Calculated properties

GGA-PBEsol gives Hf₂Au (I4/mmm, no. 139) an electron-phonon resistivity at 300 K of 26.9 μΩ·cm. r²SCAN gives indium metal (In) (I4/mmm, no. 139) (at 1.5 gigapascals) (remark: doubtful) an electron-phonon resistivity at 300 K of 8.9 μΩ·cm. In experiments on In (I4/mmm) at ambient pressure, the resistivity is 8 μΩ cm (polycrystal, 273 K, handbook value). GGA-PBEsol predicts that Ni3Sn (P63/mmc) has an electron-phonon resistivity at 300 K of 10.9 μΩ·cm. In the lab, it shows a resistivity of 6.5 μΩ cm (single crystal, 300 K, resistivity with current along c). GGA-PBEsol predicts that fluorite-type PtGa2 (Fm-3m) (+1.12% shear strain between [110] and [001]) has an electron-phonon resistivity at 300 K of 11.1 μΩ·cm. When unstrained PtGa2 (Fm-3m) is measured, the resistivity is 19.05 μΩ cm (single crystal, 293 K, four-probe). r²SCAN gives MgAu3 (P63/mmc) an electron-phonon resistivity at 300 K of 7.2 μΩ·cm. r²SCAN gives HfWC (P3m1) (remark: doubtful) an electron-phonon resistivity at 300 K of 90.3 μΩ·cm. r²SCAN predicts that MgNiAs (P4/nmm, no. 129) has an electron-phonon resistivity at 300 K of 33.9 μΩ·cm. GGA-PBEsol predicts that Ni₂Ga₃ (P3̄m1, no. 164) has an electron-phonon resistivity at 300 K of 7.3 μΩ·cm. GGA-PBEsol predicts that L12 MgAg3 (Pm-3m) (-0.8% biaxial strain in the (001) plane) has an electron-phonon resistivity at 300 K of 3.0 μΩ·cm. GGA-PBEsol predicts that AlCu (P63/mmc) has an electron-phonon resistivity at 300 K of 8.2 μΩ·cm. Measurements on AlCu (C2/m) find a resistivity of 11.4 μΩ cm. r²SCAN gives bcc molybdenum (strained +4.5% in shear between [001] and [110]) an electron-phonon resistivity at 300 K of 5.5 μΩ·cm. In the lab, unstrained Mo (Im-3m) shows a resistivity of 5.17 μΩ cm (273 K). GGA-PBEsol gives VNbN₂ (P6̄m2, no. 187) an electron-phonon resistivity at 300 K of 19.5 μΩ·cm. GGA-PBEsol predicts that B2 HoZn has an electron-phonon resistivity at 300 K of 70.8 μΩ·cm. GGA-PBEsol gives HfTaCN (P4/mmm, no. 123) an electron-phonon resistivity at 300 K of 15.3 μΩ·cm. GGA-PBEsol gives CuAl₃ (I4/mmm, no. 139) an electron-phonon resistivity at 300 K of 4.8 μΩ·cm. GGA-PBEsol gives Cu₃Al (P6₃/mmc, no. 194) an electron-phonon resistivity at 300 K of 4.2 μΩ·cm.